First-principles data

When MgCr2O4 (Fd-3m) is measured, the band gap is 3.47 eV (nanostructure, UV-vis absorbance). We ran r2SCAN+U on CaTi2O4-type MgCr2O4 and found that its calculated E_gap is 2.90 eV.
We ran DD-RSH-CAM on Li_{Zn} in ZnGaAsS (space group R3m) and found that its trap level Et − Ev (0/−) is 0.04 eV and its trap depth Ec − Et (0/−) is 2.15 eV.
We ran LDA on Ca2BiI (space group R-3m) (on the lattice of Sr2BiI) and found that its ΘD (elastic) is 150.5 K.
When Ca3Cu2O5 (space group Immm) is calculated with HSE06, the ε∞ is 4.43, the real part of the refractive index is 2.10, the Δn is 0.351, the optical reflectivity at photon energies below Eg is 0.126 and the clamped-ion polarisability is 15.4 Å³ per formula unit.
We ran HSE06 on AgCu3Se3 (space group R-3) and found that its calculated E_gap is 0.00 eV.
We ran r2SCAN on BaAg2SiS4 (space group I222) (remark: signs depend on the cell's orientation) and found that its electro-optic tensor element r52 is 3.29 pm/V, its electro-optic tensor element r41 is 2.83 pm/V and its electro-optic tensor element r63 is 2.15 pm/V.
When BaLaBiFeO6 (space group Cm) is calculated with HSE06, the largest unsigned sphere-projected magnetic moment among iron sites is 3.93 Bohr magnetons.
When FeP2 (space group I4/mcm) is calculated with HSE06, the softest optical mode frequency at q = 0 (negative if unstable) is 157.6 cm⁻¹.
We ran MS0 on Ru_{Hf} (4-fold site) in Hf3Si2 (space group P4/mbm) (1 in 24) (remark: doubtful: it includes the strain energy of another functional's geometry) and found that its substitutional energy is 0.23 eV.
We ran r2SCAN+rVV10 shifted to the HSE06 gap on LaBrCl2 (space group P21/m) and found that its refractive index along the a axis at 589 nm is 1.94, its refractive index n for 589 nm light polarised normal to (001) is 1.98 and its refractive index nb at 589 nm is 2.00.
When CoSi2 (Fm-3m) is measured, the plasma energy is 5.8 eV (optical). We ran r2SCAN on CaF2-type CoSi2 and found that its unscreened Drude plasma frequency ħω_p is 6.55 eV, its lowest volume plasmon energy Ep is 21.20 eV, its total solar absorptance of an opaque surface is 42 %, its fraction of daylight transmitted by a 10-nm-thick film is 60 % and its average interband contribution to Im(ε) in the 800–2500 nm range is 14.
We ran HSE06 on Nb10ReNi (space group I4/mmm) and found that its calculated E_gap is 0.00 eV.
We ran r2SCAN on Mg2Nb2Ir3 (space group R-3m) and found that its D(EF) with spin-orbit interaction is 0.33 per eV per atom and its binding energy per atom relative to free atoms (SOC included) is 5.53 eV/atom.
When Na2AgSbI6 (space group R3) is calculated with r2SCAN+rVV10, the zz component of the Ag electric-field-gradient tensor in its principal axis system is -0.145 ×10²¹ V/m², the electric field gradient asymmetry η at the silver nucleus is 0.00, the zz component of the Sb electric-field-gradient tensor in its principal axis system is 0.42 ×10²¹ V/m², the electric field gradient asymmetry η at the antimony nucleus is 0.00, the absolute value of eQV_zz/h at the antimony nucleus is 5.53 MHz and the highest zero-field quadrupole resonance frequency of the Sb nuclei is 1.66 MHz.
We ran SCAN on Ag2F3 (space group P4/mmm) (remark: doubtful: it includes the strain energy of another functional's geometry) and found that its ΔE relative to R-3c is 74.12 meV/atom.
When TaV2W3Mo6 (space group Cmmm) is calculated with r2SCAN, the zz component of the Ta electric-field-gradient tensor in its principal axis system is 2.20 ×10²¹ V/m², the electric field gradient asymmetry η at the tantalum nucleus is 0.16, the absolute value of eQV_zz/h at the tantalum nucleus is 169 MHz, the highest zero-field quadrupole resonance frequency of the Ta nuclei is 36.1 MHz, the zz component of the V electric-field-gradient tensor in its principal axis system is 0.44 ×10²¹ V/m² and the electric field gradient asymmetry η at the vanadium nucleus is 0.23.
When Ba6P2SBr2 (space group C2/m) is calculated with r2SCAN+rVV10, the electron count per formula unit in the interstitial region is 0.39.
When CsCrCl3 (space group C2/c) (at 300 K) is calculated with r2SCAN+U+rVV10, the cubic anharmonicity of the forces at classical thermal amplitudes as a percentage of the harmonic term is 26, the four-phonon percentage of the total scattering rate of heat-carrying phonons is 18 and the percentage of lattice thermal conductivity from wave-like tunnelling is 17.
We ran r2SCAN on Ca3Ga2Al4 (space group C2/m) and found that its zz component of the Ga electric-field-gradient tensor in its principal axis system is 5.70 ×10²¹ V/m², its electric field gradient asymmetry η at the gallium nucleus is 0.25, its absolute value of eQV_zz/h at the gallium nucleus is 23.6 MHz and its highest zero-field quadrupole resonance frequency of the Ga nuclei is 11.9 MHz.
When the (10-10) WO3 surface (space group P6) is calculated with r2SCAN+U, the E_surf is 0.50 J/m².
When Ba2AgIn4Ga3 (space group P-4m2) is calculated with r2SCAN, the per-atom electron population of the occupied In(5p) states is 2.2, the occupied In 5p band centre relative to EF is -2.88 eV, the per-atom electron population of the occupied Ga(4s) states is 1.2, the occupied Ga 4s band centre relative to EF is -6.29 eV, the per-atom electron population of the occupied Ga(4p) states is 2.4 and the occupied Ga 4p band centre relative to EF is -2.78 eV.
When AgCuSn2Se4 (space group Fmm2) is calculated with HSE06, the calculated energy gap including spin-orbit interaction is 0.00 eV.
We ran r2SCAN on Rh2In3 (space group P-3m1) (-0.8% uniaxial strain along [0001]) and found that its calculated E_gap is 0.00 eV.
We ran r2SCAN on TaNb2W3 (space group P4/mmm) and found that its bulk elastic modulus is 247 GPa.
We ran r2SCAN + spin-orbit coupling on Pt5GaP (space group P4/mmm) (remark: The undoped crystal's own electrons and holes change the coefficient by 10 μV/K or more up to 10²⁰ per cm³ at 300 K, up to 10²¹ at 600 K and up to 10²¹ at 900 K, and the second set's often at heavier doping and lower temperature too. Those values, of which some even have their sign reversed, hang on the overlap, and on giving electrons and holes the same relaxation time. r2SCAN can close a real gap. HSE06 gives these bands no gap) and found that its a-axis Seebeck coefficient αa (undoped, T = 300 K) is 5 μV/K, its a-axis Seebeck coefficient αa (undoped, T = 600 K) is 7 μV/K, its a-axis Seebeck coefficient αa (undoped, T = 900 K) is 6 μV/K, its undoped thermopower at 300 K with ∇T along c is -5 μV/K, its undoped thermopower at 600 K with ∇T along c is -10 μV/K and its undoped thermopower at 900 K with ∇T along c is -16 μV/K.
We ran HISS on Nb2BAs (space group P63/mmc) and found that its calculated E_gap is 0.00 eV.
We ran r2SCAN on SrPtSn2 (space group Immm) and found that its per-atom electron population of the occupied Pt(5d) states is 9.1, its occupied Pt 5d band centre relative to EF is -3.48 eV, its per-atom electron population of the occupied Sn(5s) states is 1.5, its occupied Sn 5s band centre relative to EF is -7.41 eV, its per-atom electron population of the occupied Sn(5p) states is 3.0 and its occupied Sn 5p band centre relative to EF is -2.76 eV.
We ran r2SCAN on Mn3S4 (space group P-1) and found that its ΔE_hull is 21 meV/atom, its crystal binding energy relative to isolated atoms is 4.03 eV/atom and its density ρ is 3.80 g cm⁻³.
We ran HSE06 + spin-orbit coupling on negative charge carriers (e⁻) in Sr2ScGaS5 (space group Cmc21) and found that its (S²σ/τ)_max at T = 300 K is 6.0 ×10¹⁰ W/(m K² s), its (S²σ/τ)_max at T = 600 K is 18 ×10¹⁰ W/(m K² s) and its (S²σ/τ)_max at T = 900 K is 28 ×10¹⁰ W/(m K² s).
We ran HSE06 on In2SiO5 (space group Pnnm) and found that its calculated Eg^dir is 3.97 eV and its calculated energy gap including spin-orbit interaction is 3.84 eV.
We ran r2SCAN+rVV10 on the (100) surface of MgZnSe2 (space group Pmn21) (ending in MgZnSe2 over MgZnSe2) and found that its E_surf is 0.59 J/m².
We ran PET-MAD-S 1.6 (machine-learned potential) on V3W3N4 (space group P4mm) and found that its softest optical mode frequency at q = 0 (negative if unstable) is 70.85 cm⁻¹.